Task: estimate the r2SCAN result for Zr2Pt2AlBi intermetallic (I-42d) (temp. 600 K).
Answer: frequency at which the normalised accumulated lattice thermal conductivity reaches 50% 44 cm^-1 and frequency at which the normalised accumulated lattice thermal conductivity reaches 90% 81 cm^-1

Q: What does r2SCAN give for Y in contact with Al2O3 (remark: a learned potential made the glass)?
A: The work function Φ of the detached electrode is 3.01 eV.

Task: estimate the HSE06 result for PtO2 (P63mc).
Answer: computed minimum vertical gap between the valence and conduction bands 3.64 eV, computed energy gap including spin-orbit interaction 3.08 eV and computed smallest same-k valence-to-conduction gap with SOC 3.52 eV
Measurements on PtO2 (P-3m1) find a band gap of 1.8 eV (nanostructure, quoted from Jin et al.).

Q: What does r2SCAN+rVV10 shifted to the HSE06 gap give for magnesium cadmium telluride (MgCdTe2) (Amm2)?
A: The static refractive index n(0) is 2.48, the high-frequency dielectric constant is 6.16, the refractive index at 589 nm is 2.72, the Δn (long-wavelength limit) is 0.033, the birefringence at 589 nm is 0.038 and the threshold energy for direct absorption of 1 per micrometer is 2.36 eV.

Q: What does r2SCAN give for rubidium beryllium fluoroborate (R-3c)?
A: The energy separation between the two highest valence bands is 0.00 eV.

Task: estimate the r2SCAN result for NaPt2Se3 (P63mc) (remark: signs depend on the cell's orientation).
Answer: piezoelectric polarisation per unit strain, e15 -0.06 C m⁻², piezoelectric polarisation per unit strain, e31 0.02 C m⁻² and piezoelectric polarisation per unit strain, e33 0.03 C m⁻²

Q: What does r2SCAN+rVV10 with HSE06 band edges give for a fluorine-for-selenium substitution (FSe) in Hg2P2Se6 (C2/c) (8f site at (0.21, 0.11, 0.16), most favorable growth conditions for the defect)?
A: The formation energy ΔEf with the Fermi level at the center of the bandgap is 0.88 eV.

Task: estimate the HSE06 result for N on O's site next to a vacancy of O in InGaZnO4 (P2/m) (an ordered alloy).
Answer: metastable triple donor level (+3/+2) above Ev 0.42 eV, metastable triple donor level (+3/+2) below Ec 2.57 eV, metastable donor level (+1/0) above Ev 2.97 eV, metastable donor ionization energy (+1/0) 0.02 eV, metastable acceptor ionization energy (0/−1) 2.76 eV and metastable acceptor level (0/−1) below Ec 0.22 eV

Task: estimate the HSE06+D3(BJ) result for Sb2Se2Te (R3m) (uniaxial [1-100] strain of -1.2%).
Answer: volume per atom 27 Å3/atom
Measurements on unstrained Sb2Se2Te (R3m) find a volume of 28.79 Å³/atom (diffraction).

Task: estimate the Boltzmann equation in PET-MAD, on a structure that the potential relaxed and DFT didn't result for Mg2SeS (R-3m) (temperature: 300).
Answer: average phonon thermal conductivity at 300 K from Boltzmann transport with an ML potential 5.15 W/m-K, largest eigenvalue of the κl tensor at 300 K (MLIP + BTE) 5.19 W/m-K, smallest principal value of the MLIP-based BTE lattice thermal conductivity tensor at 300 K 5.14 W/m-K, MLIP-based Boltzmann-transport lattice thermal conductivity anisotropy (highest/lowest direction) at 300 K 1.01, directionally averaged lattice thermal conductivity κL of the isotopically pure crystal at 300 K from the phonon BTE with an ML potential 5.29 W/m-K and avg. phonon linewidth/frequency (300 K, BTE, ML potential) 2.33 %

Q: What does r2SCAN+rVV10 give for CsBa2Br5 (P21/c)?
A: The stiffness matrix element C44 is 9.1 GPa, the stiffness matrix element C55 is 11.0 GPa, the stiffness matrix element C66 is 13.3 GPa, the stiffness matrix element C15 is -0.2 GPa, the stiffness matrix element C25 is 0.0 GPa and the stiffness matrix element C35 is 0.0 GPa.

Q: What does HSE06 give for interstitial In in InGa3O6 (P-1) (remark: further charges may be stable)?
A: The double donor level (+2/+1) above Ev is 3.40 eV, the double donor level (+2/+1) below Ec is 0.36 eV, the donor level (+1/0) above Ev is 3.73 eV and the donor ionization energy (+1/0) is 0.03 eV.

Task: estimate the HSE06 result for lead cobalt tungstate (C2/m).
Answer: computed minimum vertical gap between the valence and conduction bands 3.13 eV and computed energy gap including spin-orbit interaction 2.91 eV

Task: estimate the r2SCAN+rVV10 result for tin selenide (Sn3Se4) (R-3m).
Answer: computed monolayer band gap 0.00 eV

Task: estimate the r2SCAN result for yttrium zirconium oxide (Y3ZrO) (Pm-3m).
Answer: bulk modulus B 71 GPa

Q: What does r2SCAN+U give for gallium tin molybdenum oxide (GaSnMoO6) (P4_2nm)?
A: The one-dimensional r.m.s. amplitude of vibration of gallium atoms at 0 K is 0.036 Å, the one-dimensional r.m.s. amplitude of vibration of tin atoms at 0 K is 0.030 Å, the one-dimensional r.m.s. amplitude of vibration of molybdenum atoms at 0 K is 0.030 Å and the one-dimensional r.m.s. amplitude of vibration of oxygen atoms at 0 K is 0.052 Å.

Task: estimate the r2SCAN result for Ca4Ni3Cu intermetallic (Pmm2).
Answer: L* value 76, colour parameter a* -1, colour coordinate b* -1 and C*ab 2

Task: estimate the PBEsol+DMFT result for Rb2NbBr2I4 (C2/m).
Answer: largest lasting magnetic moment of any d shell in the paramagnetic regime 0.980 μB and largest equal-time local magnetic moment of any d shell 1.723 μB

Q: What does HSE06 give for cesium magnesium hydride (CsMgH3) (Pmmn)?
A: The computed Eg is 3.9 eV.

Task: estimate the r2SCAN+rVV10 result for RbKVSeS2 (C2/m).
Answer: electron effective mass at 19° from the normal to the bc plane 1.4 m_0, effective electron mass at 19° to the c direction 4.0 m_0 and electron effective mass along the b axis 6.7 m_0

Q: What does WC give for magnesium zirconium silicide (MgZr2Si) (P4/mmm) (with the lattice vectors of MgZr2Ga)?
A: The density of states within about 0.2 eV of the Fermi energy is 0.924 states/eV per atom and the mean magnitude of the group velocity on the Fermi surface is 3.472 10⁵ m/s.

Q: What does HSE06 give for a (1-10) slab of gadolinium molybdenum oxide (Gd2Mo4O15) (P-1) (top layer O, then Gd and O, from the bulk band edges)?
A: The surface ionization potential (IP) is 7.7 eV.

Task: estimate the r2SCAN result for HfGaSn (Cmcm).
Answer: interband imaginary permittivity ε″ at 3 eV 18 and interband imaginary permittivity ε″ at 5 eV 12

Task: estimate the r2SCAN result for Si7Ge5 (Cm).
Answer: density of states within about 0.4 eV of the Fermi energy 0.311 states/eV per atom